First-principles data

## Ga2 Mg8 Pd1 in C2/m
r²SCAN results
K_0: 51 GPa

## rocksalt EuS
optB86b-vdW results
K_0: 58 GPa
experiment: bulk modulus = 61 GPa (high-pressure compression)

## AuS2O6F2 in P-1
r2SCAN+rVV10 results
K_0: 16 GPa

## Al1 Cu1 Ni1 Zr1 in P-6m2
GGA-PBEsol results
K_0: 151 GPa

## Cd3 Mg3 S4 Se2 in P3m1, at the lattice parameters of Mg₃Zn₃S₄Se₂
r²SCAN results
K_0: 94 GPa

## tetragonal MnCuAs in P4/nmm
r²SCAN results
K_0: 86 GPa

## Y(HCO₂)₃ in R3m
r²SCAN results
K_0: 91 GPa

## Ba1 In1 in I4/mmm
r²SCAN results
K_0: 26 GPa

## Mn2(SO4)3 in P21/c
r2SCAN+U results
K_0: 58 GPa

## AlS in Pnnm
PET-OMat-S (machine-learned potential) results
K_0: 34 GPa

## Ag1 In1 O8 W2 in P2/c
r²SCAN results
K_0: 112 GPa

## Rh1 Sc3 Y1 in Pmmn
r²SCAN results
K_0: 61 GPa